Computed values

Compound, Symmetry, Case, Method, Remark, Result, measured
Mg7Sn, Fm-3m, "+3% biaxial strain in the (001) plane, other dimensions held", HSEsol, -, electronic DOS in a window of about ±0.2 eV centered on the Fermi energy 0.314 states/eV per atom, -
Al₂CoGe₂, C2/m, on the lattice of CoAl2Si2, DFT-r2SCAN, -, electronic DOS in a window of about ±0.2 eV centered on the Fermi energy 0.248 states/eV per atom, -
cubic FeLaO₃, Pm3̄m, -, DFT-PBEsol, -, electronic DOS in a window of about ±0.2 eV centered on the Fermi energy 0.503 states/eV per atom; spin polarization near the Fermi level -65.62 %; largest single-site spin moment (m_max) 2.366 Bohr magnetons, "FeLaO3 (orthorhombic perovskite, Pnma): ordered moment = 3.9 μB (for Fe)"
Sc4InN2S, P-6m2, on the lattice of Sc4InC2S, DFT-HSE06, -, electronic DOS in a window of about ±0.2 eV centered on the Fermi energy 0.395 states/eV per atom, -
InPt₂Sc, -, "(110) film, about 7 Å thick, with Sn for the outermost In", DFT-PBEsol, doubtful, electronic DOS in a window of about ±0.2 eV centered on the Fermi energy 0.458 states/eV per atom, -
AgBaMg₂Si(100) slab, I4mm, 4.5 Å film, DFT-PBEsol, -, electronic DOS in a window of about ±0.2 eV centered on the Fermi energy 0.508 states/eV per atom, -
Au₂In₃(0001) slab, P6₃/mmc, 13.2 Å film, DFT-r2SCAN, doubtful, electronic DOS in a window of about ±0.2 eV centered on the Fermi energy 0.372 states/eV per atom, -
MoSi2-type AlAu₂, -, +1% biaxial strain in the (110) plane, DFT-HSE06, -, electronic DOS in a window of about ±0.2 eV centered on the Fermi energy 0.204 states/eV per atom; mean Fermi velocity ⟨v_F⟩ 13.19 10⁵ m/s; E_strain 1.148 meV/atom; mean in-plane stress (negative in compression) 1.087 GPa, -